Simulation summary

crystal; space group; system; theory; result; observed
La2S3; P-3m1; -; GGA-PBEsol; "lowest optical-branch frequency at the BZ center (negative for an imaginary mode) 79.83 1/cm; direction-averaged CLTE at room temperature 11.27 ppm/K; macroscopic Grüneisen parameter at room temperature 1.252; heat capacity at constant pressure (300 K) 118.30 J/(mol K); standard entropy at 298.15 K 173.15 J/(mol K)"; La2S3 (phase not stated): linear thermal expansion coefficient 10.4 10⁻⁶/K, heat capacity 28.5 cal/(mol K) (293 K, approximate value), standard entropy 39.43 cal/(mol K) (298 K)
CaPb3Se4; Pm-3m; -; GGA-PBEsol; "direction-averaged CLTE at room temperature 17.45 ppm/K; macroscopic Grüneisen parameter at room temperature 1.931; heat capacity at constant pressure (300 K) 201.44 J/(mol K); standard entropy at 298.15 K 375.20 J/(mol K)"; -
Na2GeO3; Cmc21; element: Na; a learned potential, harmonic, at constant volume, on a structure that the potential relaxed and DFT didn't; MLIP harmonic CV(298 K) 116.4 J/(mol K); -
Rb2Ba2SnSe; R-3m; temperature: 600; PET-OMat, anharmonic (SCPH), on a structure that the potential relaxed and DFT didn't; "vibrational free energy F_vib at T = 600 K (SCPH, ML potential) -288.4 meV atom⁻¹; MLP-based SCPH phonon entropy Sph at 600 K 427.8 J/(mol K); dynamical stabilization temperature (SCPH, machine-learned potential) 0.0 K; degree of anharmonicity σ at 600 K from SCPH with a machine-learning interatomic potential, neglecting zero-point vibrations 0.43"; -
ordered PdIn0.5Al0.5; Fm-3m; -; a learned potential, harmonic, on a structure that the potential relaxed and DFT didn't; "MLIP ratio of the top to the bottom of the first phonon gap (1 if gapless) 1.13; zero-point energy from a machine-learned potential 26.0 meV atom⁻¹; vibrational entropy at 298 K from a machine-learning potential 77.8 J/(mol K)"; -
K2NiF4-type Sr2VO4; -; -; harmonic phonons (r²SCAN+U, with PBE+U's Born charges); "lattice vibrational entropy at 298 K from r²SCAN+U harmonic phonons 157.5 J/(mol K); min ωph(q) over cell-doubling q (r2SCAN+U, < 0 if imaginary) 65 1/cm; ratio of upper to lower edge of the lowest phonon band gap (r2SCAN+U, 1 if no gap) 1; highest Γ-point phonon frequency without LO-TO splitting (r2SCAN+U) 594 1/cm; wavenumber of the largest imaginary mode at the r²SCAN+U level (written as negative, 0 if absent) 0 1/cm; minimum Γ-point optical phonon frequency using r2SCAN with a Hubbard U correction (imaginary modes negative) 120 1/cm"; highest zone-centre phonon 605 cm⁻¹ (polycrystal, 280 K, Lorentz fit to infrared reflectivity)
alpha-Ta2C; P-3m1; at 6 GPa; PET-OMAD-S (machine-learned potential); standard entropy at 298.15 K 72.09 J/(mol K); Ta2C (hexagonal, P-3m1) at ambient pressure: standard entropy 83.7 J/(mol K) (298 K)
PdPtBi4; P4/mmm; -; PBEsol, harmonic, at constant volume; vibrational heat capacity at 298 K from PBEsol harmonic phonon calculations 147.0 J/(mol K); -
ε-HfH2; -; -; PET-OMAD-S (machine-learned potential); "lowest optical-branch frequency at the BZ center (negative for an imaginary mode) 1102 1/cm; direction-averaged CLTE at room temperature 4.601 ppm/K; macroscopic Grüneisen parameter at room temperature 1.084; heat capacity at constant pressure (300 K) 30.00 J/(mol K); standard entropy at 298.15 K 41.94 J/(mol K)"; -
Li3NiCoO5; P-1; element: Li; PBEsol, harmonic, at constant volume; vibrational heat capacity at 298 K from PBEsol harmonic phonon calculations 181 J/(mol K); -
delafossite CuAlO2; R-3m; at 6 GPa; PET-OMAD-S (machine-learned potential); standard entropy at 298.15 K 64.68 J/(mol K); CuAlO2 (R-3m) at ambient pressure: standard entropy 67 J/(mol K) (298 K)
ScNbOs2; Fm-3m; -; PBEsol, harmonic, at constant volume; vibrational heat capacity at 298 K from PBEsol harmonic phonon calculations 92.4 J/(mol K); -
HfAuAl; P63mc; -; PBEsol, harmonic; "vibrational contribution to the entropy at T = 298 K from DFT-PBEsol 106.2 J/(mol K); lowest phonon frequency at cell-doubling q-points (PBEsol, negative if imaginary) 60 1/cm; highest Γ-point phonon frequency without LO-TO splitting (PBEsol) 317 1/cm; ⟨ωph⟩ from PBEsol 167 1/cm; PBEsol zero-point energy 31.1 meV atom⁻¹; upper bound over lower bound of the lowest phononic bandgap from DFT-PBEsol (taken as 1 without a gap) 1.64"; -
scheelite-type BaWO4; -; -; PET-OMAD-S (machine-learned potential); "direction-averaged CLTE at room temperature 12.32 ppm/K; macroscopic Grüneisen parameter at room temperature 1.121; heat capacity at constant pressure (300 K) 118.74 J/(mol K); standard entropy at 298.15 K 158.04 J/(mol K)"; linear thermal expansion coefficient 23 10⁻⁶/K (tetragonal, along c), heat capacity 133.8 J/(mol K) (298 K), standard entropy 152 J/(mol K) (tetragonal)
breithauptite (NiSb); P63/mmc; -; GGA-PBEsol; "lowest optical-branch frequency at the BZ center (negative for an imaginary mode) 133.3 1/cm; direction-averaged CLTE at room temperature 12.02 ppm/K; linear thermal expansivity normal to the c-axis at room temperature 11.59 ppm/K; αc at room temperature 12.87 ppm/K; macroscopic Grüneisen parameter at room temperature 1.956; heat capacity at constant pressure (300 K) 49.24 J/(mol K)"; heat capacity 49.7 J/(mol K) (B8, 298 K)
Rb4ICl3; Pm-3m; -; GGA-PBEsol; "relative permittivity εr (electronic contribution, averaged over directions) 2.496; direction-averaged CLTE at room temperature 46.18 ppm/K; macroscopic Grüneisen parameter at room temperature 1.891; heat capacity at constant pressure (300 K) 212.56 J/(mol K); standard entropy at 298.15 K 423.76 J/(mol K); mean long-wavelength refractive index 1.580"; -
AlB2-type HfB2; P6/mmm; -; GGA-PBEsol; "lowest optical-branch frequency at the BZ center (negative for an imaginary mode) 450.2 1/cm; direction-averaged CLTE at room temperature 4.685 ppm/K; linear thermal expansivity normal to the c-axis at room temperature 3.930 ppm/K; αc at room temperature 6.195 ppm/K; macroscopic Grüneisen parameter at room temperature 1.357; heat capacity at constant pressure (300 K) 48.39 J/(mol K)"; linear thermal expansion coefficient 5.5 10⁻⁶/K (ceramic, mean up to the given temperature), linear thermal expansion coefficient 6.39 10⁻⁶/K (polycrystal, in the basal plane, 298 to 1023 K, high-temperature X-ray diffraction), linear thermal expansion coefficient 6.81 10⁻⁶/K (along c, 300 to 1000 K, X-ray diffraction), heat capacity 11.89 cal/(mol K) (293 K)
CaLaN2H; R3m; -; a learned potential, harmonic, on a structure that the potential relaxed and DFT didn't; "MLIP ratio of the top to the bottom of the first phonon gap (1 if gapless) 1.73; zero-point energy from a machine-learned potential 98.4 meV atom⁻¹; vibrational entropy at 298 K from a machine-learning potential 106.0 J/(mol K)"; -
rock-salt RbBr; Fm-3m; -; a learned potential, quasi-harmonic to first order, at constant pressure, on a structure that the potential relaxed and DFT didn't; constant-pressure heat capacity at room temperature from a machine-learning potential 51.4 J/(mol K); heat capacity 52.8 J/(mol K) (298.15 K)
hexagonal La2O2S; P-3m1; -; PET-OMAD-S (machine-learned potential); "lowest optical-branch frequency at the BZ center (negative for an imaginary mode) 78.85 1/cm; direction-averaged CLTE at room temperature 8.531 ppm/K; linear thermal expansivity normal to the c-axis at room temperature 7.127 ppm/K; αc at room temperature 11.34 ppm/K; macroscopic Grüneisen parameter at room temperature 1.257; heat capacity at constant pressure (300 K) 114.15 J/(mol K)"; linear thermal expansion coefficient 6 10⁻⁶/K (hexagonal, single crystal, along c), linear thermal expansion coefficient 3 10⁻⁶/K (hexagonal, single crystal, in the basal plane)
DyIrSi3; I4mm; -; PBEsol, harmonic, at constant volume; vibrational heat capacity at 298 K from PBEsol harmonic phonon calculations 110.5 J/(mol K); -
BaMg2As2; I4/mmm; element: Ba; PBEsol, harmonic; "upper bound over lower bound of the lowest phononic bandgap from DFT-PBEsol (taken as 1 without a gap) 1.15; PBEsol zero-point energy 30.3 meV atom⁻¹; vibrational contribution to the entropy at T = 298 K from DFT-PBEsol 181.5 J/(mol K); mean vibration frequency ⟨ω⟩ of barium atoms with the PBEsol functional 61 1/cm; mean force constant of Ba (PBEsol) 34 N/m; one-dimensional root mean square displacement of barium atoms at 0 K (PBEsol) 0.0468 Å"; -
ordered Sc0.5In0.5N; I-42d; -; PET-OMAD-S (machine-learned potential); "lowest optical-branch frequency at the BZ center (negative for an imaginary mode) 128.9 1/cm; direction-averaged CLTE at room temperature 3.215 ppm/K; macroscopic Grüneisen parameter at room temperature 0.608; heat capacity at constant pressure (300 K) 38.56 J/(mol K); standard entropy at 298.15 K 40.80 J/(mol K)"; -
KLiHfSe3; Cmcm; -; PET-MAD, harmonic (on a structure that the potential relaxed and DFT didn't); "MLIP ratio of the top to the bottom of the first phonon gap (1 if gapless) 1.73; zero-point energy from a machine-learned potential 31.6 meV atom⁻¹; vibrational entropy at 298 K from a machine-learning potential 217.2 J/(mol K); MLIP harmonic CV(298 K) 138.6 J/(mol K)"; -